Simulation summary

CsKCdO₂ (#14) | DFT-r2SCAN | E_form -1.27 eV atom⁻¹
K4SeS (P4/mmm), gap: G0W0, wavelength: 589, thickness: 500 | r2SCAN with independent particles and G0W0's gap, at 589 nm | refractive index at 589 nm (for photon energies below the direct gap) 1.74 | optical birefringence at λ = 589 nm (provided ħω is below the direct bandgap) 0.001
lanthanum magnesium titanate (#148) | DFT-r2SCAN | E_form -3.56 eV atom⁻¹
half-Heusler TiCoSb (F-43m) | DFT-PBEsol | bulk modulus B_0 157 GPa
Fe₂Sc₃F₁₅ (#123) | r2SCAN+U | theoretical density 2.83 g/cm^3 | energy relative to the most stable decomposition products 16 meV/atom
RbScO₂ (#122) | DFT-HSE06 | calculated direct band gap 4.99 eV | theoretical density 3.51 g/cm^3
Li₄MnZr₂I₁₂ (#162) | r2SCAN+rVV10 | calculated E_gap 0.29 eV
Ca₃Mn₅O₁₂ (#146) | DFT-r2SCAN | theoretical density 4.40 g/cm^3 | energy relative to the most stable decomposition products 71 meV/atom | cohesion energy 5.26 eV atom⁻¹
divanadium carbide (#58) | DFT-r2SCAN | theoretical density 5.86 g/cm^3 | energy relative to the most stable decomposition products -60 meV/atom | cohesion energy 6.22 eV atom⁻¹ | total DOS at the Fermi energy 0.38 per eV per atom [experimental value: V2C (hexagonal close-packed, P63/mmc): density = 5.665 g/cm³]
rhombohedral LAO (#167), pressurized to 12 GPa | HSE06@PBE | calculated E_gap 5.54 eV [experimental value: LaAlO3 (perovskite, R-3c) at ambient pressure: band gap = 5.6 eV]
CsSb₂S₄ (#2) | r2SCAN+rVV10 | theoretical density 4.25 g/cm^3 | energy relative to the most stable decomposition products -13 meV/atom | cohesion energy 3.32 eV atom⁻¹
HfTaCN (P3m1), on the lattice of HfZrCN | DFT-PBEsol | electrical resistivity at 300 K 33.8 μΩ cm
TiFeSi (Pnma) | DFT-r2SCAN | cell volume per atom 13.0 Å³ per atom [experimental value: TiFeSi (Ima2): volume = 13.23 Å³/atom (diffraction)]
K₂ZnO₂ (#72) | DFT-r2SCAN | theoretical density 3.49 g/cm^3 | energy relative to the most stable decomposition products -18 meV/atom | cohesion energy 3.25 eV atom⁻¹ [experimental value: density = 3.36 g/cm³ (single crystal, directly measured, not X-ray)]
Be2C (Fm-3m), +3% biaxial strain in the (001) plane, other dimensions held | MS2 | calculated E_g^dir 4.095 eV
B2 MgAg (Pm-3m) | DFT-PBE | bulk modulus B_0 64 GPa [experimental value: bulk modulus = 65.5 GPa (beta', single crystal, 300 K, from single-crystal elastic constants)]
BiI₂Br (#12) | r2SCAN+rVV10 | theoretical density 5.69 g/cm^3 | energy relative to the most stable decomposition products 33 meV/atom | cohesion energy 2.31 eV atom⁻¹
ordered Zn₀.₅Cd₀.₅Te (#6) | HSE06@PBE | calculated E_gap 1.71 eV
Cs3AuO (P63/mmc) | r2SCAN+rVV10 | theoretical density 5.71 g/cm^3 | energy relative to the most stable decomposition products -16 meV/atom | cohesion energy 2.67 eV atom⁻¹
SrCu₂Ga(112̄0) slab (#166), 4.2 Å thick film | DFT-PBEsol | surface energy 1.01 J m-2
strontium metaphosphate (#5), compare: structure | RPBE | RPBE equilibrium volume 15.39 Å³ per atom | formation energy computed using the RPBE functional -2.331 eV atom⁻¹ [experimental value: SrP2O6 (phase not stated): formation enthalpy = -587.5 kcal/mol (derived from vapour pressure data, Knudsen effusion); SrP2O6 (P21/c): volume = 13.76 Å³/atom (diffraction)]
ZrPtGe (#216), biaxially strained by +1% in the (111) plane | DFT-PBE | strain energy E_s 2.994 meV/atom | mean biaxial stress (tension positive) 2.550 GPa
CaRhSi (P213) | DFT-r2SCAN | E_form -0.78 eV atom⁻¹
KCuNiF₆ (#216) | r2SCAN+U | maximum local moment m_max 1.61 Bohr magnetons | magnetisation μ_0M 0.00 T